DFT results

Task: estimate the r2SCAN+rVV10, against HSE06's band edges result for a silver self-interstitial (Ag$_{i}$) in AgMg$_{2}$AlTe$_{4}$ (I$\bar{4}$2m, No. 121).
Answer: donor ionization energy 0.55 eV, acceptor ionization energy 2.32 eV and energy separation between the deepest defect level and the nearest band edge 0.55 eV

Task: estimate the r2SCAN+rVV10 result for C$_{11}$H$_{16}$N$_{2}$O$_{2}$S (P$\bar{1}$, No. 2).
Answer: electron effective mass at 9° from the b axis 1.9 m_e and electron effective mass in a direction tilted 6 degrees from the c axis 8.7 m_e

Task: estimate the r²SCAN result for Na4PaU3S8 (R-3m).
Answer: mean atomic volume 23 Å³/atom

Task: estimate the r2SCAN+rVV10 result for Fm-3m PbSe(110) on F-43m AlSb(110).
Answer: work of separation (WoS) 1.10 J/m² and shortest distance across the interface 2.43 Å

Task: estimate the r2SCAN+U result for CsMn$_{2}$O$_{4}$ (Pmmn, No. 59).
Answer: conduction-band effective mass 1.30 m_e

Q: What does r2SCAN+U give for MnCrSbF$_{6}$ (C2/c, No. 15)?
A: The first-order pressure coefficient of the electronic gap is -36.4 meV/GPa, the theoretical change in band gap per unit volumetric strain is 1.46 eV, the theoretical change in the smallest direct energy gap per unit volumetric strain is 1.31 eV, the d ln M/d ln V is 0.08 and the incompressibility K is 40.1 GPa.

Task: estimate the PET-OMAD-S (machine-learned potential) result for SnSi$_{4}$Ge$_{2}$C (Pm, No. 6) (-1% biaxial strain parallel to (001)).
Answer: min. optical phonon freq. at Γ (imag. as negative) 63.63 cm⁻¹

Task: estimate the r2SCAN+rVV10, averaged at 300 K result for ferroelectric LiTaO3 (R3c).
Answer: mean hole effective mass m$_{h}$* 2.96 m_e

Q: What does r²SCAN give for Ca$_{6}$MgGa (I4/mmm, No. 139)?
A: The theoretical energy gap is 0.0 eV.

Q: What does r²SCAN give for RbDyO2 (R-3m)?
A: The B/G ratio is 1.70, the longitudinal speed of sound is 4.85 km s⁻¹, the transverse wave speed c$_{T}$ is 2.78 km s⁻¹, the average speed of sound is 3.09 km s⁻¹, the θ$_{D}$ is 358 K and the minimum lattice thermal conductivity is 0.88 W m⁻¹ K⁻¹.

Q: What does r2SCAN + SOC give for Ag2BO2F (Cmcm)?
A: The VB spin splitting is 0.00 meV, the k-linear spin-splitting coefficient of the valence band is 0.00 eV Å, the energy separation of the spin-split conduction bands is 0.00 meV and the conduction band spin splitting parameter α$_{c}$ is 0.00 eV Å.

Task: estimate the r²SCAN result for CrAu14Ge (Amm2).
Answer: average Bader volume per Cr atom 11.6 Å³, average Bader volume per Au atom 18.0 Å³ and average Bader volume per Ge atom 15.8 Å³

Task: estimate the r²SCAN result for KAtO$_{3}$ (R3m, No. 160).
Answer: minimum astatine–oxygen bond distance d$_{min}$ 1.97 Å and minimum potassium–oxygen bond distance d$_{min}$ 3.01 Å

Task: estimate the r2SCAN and r2SCAN+rVV10 result for hexagonal Ge$_{2}$Sb$_{2}$Te$_{5}$ (remark: has imaginary modes).
Answer: ion-clamped dielectric constant 48.3, real part of the refractive index 6.95, birefringence 1.612, below-bandgap Fresnel reflectance 0.560, α$_{el}$ 60.3 Å³ per formula unit and frequency of the highest polar LO mode 173 cm⁻¹
Experimentally, Ge2Sb2Te5 (alloy, Fm-3m) has an electronic permittivity of 37.1 (film, FTIR reflectance and ellipsometry). Experimentally, Ge2Sb2Te5 (hexagonal, P-3m1) has a refractive index of 3.9 (film, at 650 nm).

Q: What does r2SCAN+SOC give for the (1 1 0) surface plane of Y$_{3}$ScAg$_{2}$ (P4/mmm, No. 123) (film thickness 10.1 Å)?
A: The work function φ is 3.1 eV.

Q: What does HSE06+D3 give for Li$_{3}$NiCoMnO$_{6}$ (C2, No. 5)?
A: The lattice parameter along the a axis is 4.901 Å, the b-axis length is 8.467 Å, the cell length c is 4.930 Å and the unit-cell angle β is 109.49 degrees.

Task: estimate the GGA-PBEsol result for La2PdZnSb2O2 (P-4m2, tetragonal).
Answer: average DOS within approximately ±0.2 eV of the Fermi level 0.277 states/eV per atom

Q: What does r2SCAN+rVV10 give for Cs$_{3}$Bi$_{3}$SnS$_{8}$ (R$\bar{3}$m, No. 166)?
A: The E$_{form}$ is -0.8 eV atom⁻¹.

Task: estimate the r2SCAN+rVV10 with HSE06 band edges result for substitutional manganese on the magnesium site (MnMg) in ordered MgTe$_{0.5}$Se$_{0.5}$ (I$\bar{4}$2d, No. 122) (remark: further charges may be stable).
Answer: zero-phonon line for electron capture in charge state +1 3.04 eV, Franck-Condon shift d$_{FC}$ for capture of an electron by a center of charge +1 0.31 eV, average phonon energy ⟨ħω⟩ for electron trapping at a defect of charge +1 27 meV and PL band maximum ħω_max for radiative capture of a CBM electron in charge state +1 2.73 eV

Q: What does r2SCAN+rVV10 with HSE06 band edges give for cuprite cuprous oxide (110) covered by tetragonal Sr$_{2}$Nb$_{5}$O$_{9}$(001) (remark: this method failed a lab check: a barrier's change between two metals on one substrate)?
A: The n-type Schottky barrier is 0.31 eV and the p-type Schottky barrier is 1.64 eV.

Task: estimate the r2SCAN shifted to the HSE06 gap result for LiSr$_{2}$TcN$_{4}$ (P2$_{1}$/m, No. 11).
Answer: theoretical absorption onset energy minus bandgap 0.42 eV, direct absorption onset at α = 10 μm⁻¹ 3.40 eV, absorption coefficient at 589 nm from direct transitions 0.00 per μm and ideal PCE at 0.5 μm absorber thickness (direct transitions only) 7.2 %

Task: estimate the r²SCAN result for UAl$_{26}$B$_{54}$ (P6/mmm, No. 191).
Answer: density ρ 3.60 g/cm^3, atomisation energy per atom 5.38 eV atom⁻¹ and DOS at the Fermi level 0.179 per eV per atom

Task: estimate the r2SCAN+U result for Ba3ZrV2O9 (C2).
Answer: average spin moment per V atom including induced moments 1 μB

Q: What does r²SCAN give for Ta$_{2}$WCu (P4/mmm, No. 123)?
A: The number of electrons in occupied 5d states per Ta atom is 4.0, the occupied Ta 5d band center relative to the Fermi level is -2.42 eV, the number of electrons in occupied 5d states per W atom is 5.1, the occupied W 5d band center relative to the Fermi level is -2.36 eV, the number of electrons in occupied 3d states per Cu atom is 9.6 and the occupied Cu 3d band center relative to the Fermi level is -3.46 eV.

Q: What does r²SCAN give for Cu$_{2}$Au$_{4}$AlSn (R$\bar{3}$m, No. 166)?
A: The average Bader volume per Cu atom is 11.8 Å³, the average Bader volume per Au atom is 21.1 Å³, the average Bader volume per Al atom is 6.1 Å³ and the average Bader volume per Sn atom is 17.4 Å³.

Q: What does r²SCAN give for Ca8Mg2Cu (C2/m)?
A: The elastic stiffness constant C$_{11}$ is 32.5 GPa, the elastic stiffness constant C$_{12}$ is 13.8 GPa, the elastic stiffness constant C$_{13}$ is 19.4 GPa, the elastic stiffness constant C$_{22}$ is 38.7 GPa, the elastic stiffness constant C$_{23}$ is 12.4 GPa and the elastic stiffness constant C$_{33}$ is 36.6 GPa.

Q: What does r2SCAN+rVV10 give for a random solid solution of In$_{0.375}$Ga$_{0.625}$Se (P$\bar{6}$m2, No. 187)?
A: The E$_{form}$ is -0.7 eV atom⁻¹.

Task: estimate the r²SCAN result for Bi$_{2}$GeSe$_{5}$ (Pnma, No. 62).
Answer: E$_{form}$ -0.4 eV atom⁻¹

Q: What does r²SCAN give for MoZn$_{3}$ (Pm$\bar{3}$m, No. 221)?
A: The mean atomic volume is 14 Å³/atom.

Q: What does r2SCAN + SOC give for Y$_{2}$CoNi$_{3}$ (R$\bar{3}$m, No. 166)?
A: The orbital moment per Ni atom (M ∥ a) is 0.018 μB and the orbital moment per Co atom (M ∥ a) is 0.074 μB.

Q: What does r2SCAN+rVV10 give for Zn(0001) on LiCl(110) (rock salt structure) (remark: this method failed a lab check: a work of adhesion's change between two substrates)?
A: The interfacial cleavage energy is 0.310 J/m², the work of adhesion (capped at twice the metal surface energy) is 0.312 J/m² and the Young contact angle θ$_{Y}$ is 117 degrees.

Task: estimate the GGA-PBEsol result for defect chalcopyrite MnGa$_{2}$Se$_{4}$ (ferromagnetic alignment).
Answer: net magnetic moment μ 0.7 μB per atom